We ran r2SCAN on pyrite-type PbO₂ in Pa-3, cubic and found that its total energy with respect to the Pnnm structure is 34.96 meV atom⁻¹.

We ran r2SCAN on MnP3 in Pnma and found that its unscreened plasma frequency is 2.46 eV, its square root of the mean-square Fermi velocity is 2.77 ×10⁵ m/s, its λ × ρ0 is 25.7 ×10⁻¹⁶ Ω m², its smallest intraband plasma frequency is 1.42 eV, its max. plasma freq. is 3.57 eV and its best-axis ρλ is 13.1 ×10⁻¹⁶ Ω m².

When scheelite-type SrWO₄ (ion: Mn2+) is calculated with a hybrid's calculation of manganese's light (HSE06 ΔSCF on r2SCAN+U's structure, scaled to measurement), the Mn²⁺ emission energy is 2.35 eV.

We ran r2SCAN on cubic CaTa₂O₆ and found that its effective mass of electrons is 0.52 mₑ.